Calculated properties

Crystal, Space group, System, experiment, Theory, Remark, Result
HfO2, P42/nmc, -, "HfO2 (phase not stated): electronic permittivity = 4 (refractive index squared), refractive index = 1.95 (infrared)", DFT (PBEsol), -, ⟨ε_∞⟩ 5.133; direction-averaged n(0) 2.266
BeCdZnTe3, No. 156, -, -, DFT (PBEsol), doubtful, ⟨ε_∞⟩ 8.556; average lattice thermal conductivity at 300 K 5.880 W m⁻¹ K⁻¹; phonon thermal conductivity perpendicular to the c-axis at 300 K 6.689 W m⁻¹ K⁻¹; c-axis κ_lat at 300 K 4.263 W m⁻¹ K⁻¹; lattice thermal conductivity (κ_xx + κ_yy + κ_zz)/3 at 300 K with one isotope per element 6.075 W m⁻¹ K⁻¹; direction-averaged n(0) 2.925
cubic diamond (carbon), -, -, "electronic permittivity = 5.66 (diamond), thermal conductivity = 2200 W/(m K) (300 K), refractive index = 2.41 (diamond, at 600 nm); C (graphite, P63/mmc): size of the birefringence = 0.5 (single crystal)", DFT (PBEsol), -, ⟨ε_∞⟩ 5.873; average lattice thermal conductivity at 300 K 2359 W m⁻¹ K⁻¹; lattice thermal conductivity (κ_xx + κ_yy + κ_zz)/3 at 300 K with one isotope per element 3265 W m⁻¹ K⁻¹; direction-averaged n(0) 2.424; signed birefringence (n_ε − n_ω) 0.000
aluminium nitride, -, +1.2% [0001] uniaxial strain, "unstrained AlN (P63mc): electronic permittivity = 4.6, refractive index = 2.2", DFT (PBE), -, ⟨ε_∞⟩ 4.541; direction-averaged n(0) 2.131; signed birefringence (n_ε − n_ω) 0.056
In2AlPAs2, I-4m2, -, -, DFT (PBEsol), doubtful, ⟨ε_∞⟩ 12.69; average lattice thermal conductivity at 300 K 19.92 W m⁻¹ K⁻¹; phonon thermal conductivity perpendicular to the c-axis at 300 K 22.55 W m⁻¹ K⁻¹; c-axis κ_lat at 300 K 14.68 W m⁻¹ K⁻¹; lattice thermal conductivity (κ_xx + κ_yy + κ_zz)/3 at 300 K with one isotope per element 19.98 W m⁻¹ K⁻¹; direction-averaged n(0) 3.562
InBN2, No. 115, "(001) biaxial strain, ε = -2%", -, DFT (PBEsol), doubtful, ⟨ε_∞⟩ 9.028; average lattice thermal conductivity at 300 K 56.13 W m⁻¹ K⁻¹; phonon thermal conductivity perpendicular to the c-axis at 300 K 63.62 W m⁻¹ K⁻¹; c-axis κ_lat at 300 K 41.15 W m⁻¹ K⁻¹; lattice thermal conductivity (κ_xx + κ_yy + κ_zz)/3 at 300 K with one isotope per element 56.96 W m⁻¹ K⁻¹; direction-averaged n(0) 3.005
ordered LiI0.75Br0.25, No. 221, -, -, DFT (PBEsol), -, ⟨ε_∞⟩ 4.139; direction-averaged n(0) 2.035; signed birefringence (n_ε − n_ω) 0.000
HgMgS2, P3m1, -, -, DFT (PBEsol), doubtful, ⟨ε_∞⟩ 6.878; average lattice thermal conductivity at 300 K 3.210 W m⁻¹ K⁻¹; phonon thermal conductivity perpendicular to the c-axis at 300 K 3.984 W m⁻¹ K⁻¹; c-axis κ_lat at 300 K 1.662 W m⁻¹ K⁻¹; lattice thermal conductivity (κ_xx + κ_yy + κ_zz)/3 at 300 K with one isotope per element 3.252 W m⁻¹ K⁻¹; direction-averaged n(0) 2.623
YTaS4, No. 13, -, -, DFT (PBEsol), doubtful, ⟨ε_∞⟩ 10.70; direction-averaged n(0) 3.271
rutile titanium(IV) oxide, No. 136, -, "electronic permittivity = 7.37 (rutile, weighted mean over directions), refractive index = 2.616 (rutile, at 589 nm, lower of two principal indices)", DFT (PBE), -, ⟨ε_∞⟩ 7.925; direction-averaged n(0) 2.815
RbNa3Br4, Pm-3m, -, -, DFT (PBEsol), -, ⟨ε_∞⟩ 2.816; direction-averaged n(0) 1.678; signed birefringence (n_ε − n_ω) 0.000
Pb3CdTe4, No. 166, -, -, DFT (PBEsol), doubtful, ⟨ε_∞⟩ 28.95; direction-averaged n(0) 5.380